Simulation summary

compound	space group	case	functional	result	lab value
ZnAl3	C2/m	-	DFT-r2SCAN	a 4.883 Å; unit cell dimension b 2.815 Å; length of lattice vector c 9.211 Å	-
C5H3I2N	Fmm2, #42	+1.5% [100] uniaxial strain	HSE06+D3	a 7.104 Å; unit cell dimension b 17.24 Å; length of lattice vector c 6.217 Å; density 2.887 g/cm3; mean NN distance 1.332 Å; minimum first-shell distance around C 1.080 Å	C5H3I2N (Fmm2): a = 6.804, b = 17.011, c = 6.196 Å (148 K, diffraction, on the paper's own axes)
Al2Te3	I41md	-	DFT-PBEsol	a 7.665 Å; length of lattice vector c 11.76 Å; density 4.201 g/cm3; mean NN distance 2.605 Å	Al2Te3 (hexagonal): density = 4.5 g/cm³ (298 K)
RbNbCl6	R-3m	Cs substituting for Rb, 12.5% Cs	DFT-HSE06	a 10.00 Å; length of lattice vector c 8.796 Å; ⟨d⟩ from the doped site to its 12 NNs 3.772 Å; lattice volume change on a per-atom basis 0.357 %	-
hexagonal Ga2S3	P61, #169	-	DFT-r2SCAN	a 6.477 Å; length of lattice vector c 18.14 Å	a = 6.385, c = 18.04 Å (diffraction structure determination)
CdIn2SiAs4	I-42m, #121	-	DFT-HSE06	a 6.007 Å; length of lattice vector c 11.58 Å; density 5.322 g/cm3; mean NN distance 2.470 Å; average distance between In and its 4 nearest neighbours 2.633 Å	-
Co3Sn2Se2	R-3m, #166	Ga replacing Sn (8-fold site), 1 out of 8	DFT-PBEsol	a 5.310 Å; length of lattice vector c 13.58 Å; ⟨d⟩ from the doped site to its 8 NNs 2.675 Å; lattice volume change on a per-atom basis -1.403 %	-
Hg4Zn3Se2Te5	R3m, #160	-	DFT-r2SCAN	a 4.423 Å; length of lattice vector c 76.29 Å; density 6.915 g/cm3; mean NN distance 2.659 Å	-
Al2PSb	R-3m, #166	-	DFT-r2SCAN	a 3.706 Å; length of lattice vector c 19.72 Å; density 4.389 g/cm3; mean NN distance 2.625 Å; average distance between Sb and its 6 nearest neighbours 2.869 Å	-
Pb2HfTiO6	Imm2, #44	-	DFT-r2SCAN	a 5.401 Å; unit cell dimension b 5.432 Å; length of lattice vector c 9.657 Å; density 8.636 g/cm3; mean NN distance 2.059 Å	-
Ti6PdIn	Pm-3, #200	at a pressure of 1.5 GPa	DFT-r2SCAN	a 5.114 Å; density 6.312 g/cm3; mean NN distance 2.568 Å; Pd-site bond length averaged over the 12 nearest neighbours 2.840 Å	-
wurtzite InSb	P63mc, #186	-	DFT-PBEsol	a 4.596 Å; length of lattice vector c 7.577 Å	InSb (P63mc): a = 4.571, c = 7.522 Å (nanostructure, X-ray diffraction)
Mo2N	I41/amd, #141	-	r2SCAN+D4	a 4.246 Å; length of lattice vector c 7.900 Å	a = 4.21, c = 8.06 Å (tetragonal)
HfAg	P4/nmm, #129	-	DFT-r2SCAN	a 3.423 Å; length of lattice vector c 6.592 Å	-
CaTiF5	C2/c, #15	S replacing F (site 1 of 3), 1 out of 20	DFT-r2SCAN	a 9.128 Å; unit cell dimension b 6.549 Å; length of lattice vector c 8.043 Å; ⟨d⟩ from the doped site to its 2 NNs 2.281 Å; lattice volume change on a per-atom basis 3.232 %	-
Mo2Rh	I4/mmm	-	DFT-r2SCAN	a 2.698 Å; length of lattice vector c 12.33 Å; density 10.91 g/cm3; mean NN distance 2.698 Å	-
MoMnGaC	P-3m1	-	DFT-r2SCAN	a 2.973 Å; length of lattice vector c 12.81 Å; density 7.879 g/cm3; mean NN distance 2.206 Å; shortest interatomic distance 1.996 Å	-
RbK2I3	P-3m1, #164	-	DFT-r2SCAN	a 5.084 Å; length of lattice vector c 12.48 Å; density 3.236 g/cm3; mean NN distance 3.579 Å	-
Nb8Mo6FeNi	Fmmm	at 6 GPa	DFT-r2SCAN	a 6.363 Å; unit cell dimension b 8.906 Å; length of lattice vector c 17.75 Å; density 9.469 g/cm3; mean NN distance 2.689 Å; minimum first-shell distance around Ni 2.696 Å	-
Cs4Pd2Te3Se	Pm, #6	-	DFT-HSE06	a 7.062 Å; unit cell dimension b 4.024 Å; length of lattice vector c 13.10 Å; density 5.379 g/cm3; mean NN distance 2.935 Å	-
RhAuCu4	Pmmm, #47	(001) biaxial strain, ε = -1.5%	DFT-r2SCAN	a 2.721 Å; unit cell dimension b 3.340 Å; length of lattice vector c 8.511 Å; density 11.89 g/cm3; mean NN distance 2.541 Å; minimum first-shell distance around Au 2.672 Å	-
Ti6O	P-31m	-1% uniaxial strain along [0001]	DFT-r2SCAN	a 5.115 Å; length of lattice vector c 4.680 Å; density 4.748 g/cm3; mean NN distance 2.083 Å; minimum first-shell distance around Ti 2.083 Å; distance from titanium to the furthest atom in its first coordination sphere 2.083 Å	unstrained Ti6O (P-31m): a = 5.13, c = 4.74 Å (diffraction)
Mg2AuIn	Cmmm, #65	-	DFT-r2SCAN	a 6.214 Å; unit cell dimension b 7.405 Å; length of lattice vector c 3.431 Å; density 7.583 g/cm3; mean NN distance 2.963 Å	-
NaGaSbH	P3m1, #156	-	DFT-r2SCAN	a 4.248 Å; length of lattice vector c 5.521 Å; density 4.147 g/cm3; mean NN distance 2.107 Å	-
Pb6S5	C2/m, #12	-	DFT-r2SCAN	a 7.182 Å; unit cell dimension b 12.46 Å; length of lattice vector c 7.242 Å; density 7.623 g/cm3; mean NN distance 2.944 Å; ∠(a, c) of the conventional cell 109.3 deg	-
SbAs5S3Se6	Cm	+3% uniaxial strain along [100]	r2SCAN+D3(BJ)	a 6.726 Å; unit cell dimension b 11.21 Å; length of lattice vector c 9.675 Å; density 4.994 g/cm3; mean NN distance 2.454 Å; minimum first-shell distance around S 2.353 Å	-
Sr2ScTaO6	P4/mmm	+1.5% uniaxial strain along [001]	DFT-r2SCAN	a 4.035 Å; length of lattice vector c 8.297 Å; density 6.112 g/cm3; mean NN distance 2.140 Å; minimum first-shell distance around Ta 1.959 Å; distance from tantalum to the furthest atom in its first coordination sphere 2.017 Å	-
ilmenite-type CaSnO3	-	-	DFT-r2SCAN	a 5.502 Å; length of lattice vector c 15.30 Å; density 5.136 g/cm3; mean NN distance 2.102 Å; average distance between Ca and its 6 nearest neighbours 2.373 Å	a = 5.487, c = 15.287 Å (diffraction); CaSnO3 (perovskite type, Pnma): density = 5.572 g/cm³ (X-ray cell volume)
MnNiZn4Cd2	P4/mmm, #123	-	DFT-PBEsol	a 5.502 Å; length of lattice vector c 3.857 Å; density 8.534 g/cm3; mean NN distance 2.714 Å	-
PtPdSe4	P21/c, #14	-	r2SCAN+rVV10	a 5.735 Å; unit cell dimension b 5.875 Å; length of lattice vector c 8.001 Å; density 7.607 g/cm3; mean NN distance 2.414 Å; ∠(a, c) of the conventional cell 90.81 deg	-
WCoPt	Imm2	-	DFT-r2SCAN	a 2.702 Å; unit cell dimension b 3.702 Å; length of lattice vector c 8.181 Å; density 17.77 g/cm3; mean NN distance 2.610 Å; minimum first-shell distance around Pt 2.633 Å	-
Na6CdGe2	C2/m, #12	-	DFT-r2SCAN	a 10.03 Å; unit cell dimension b 5.190 Å; length of lattice vector c 9.175 Å	-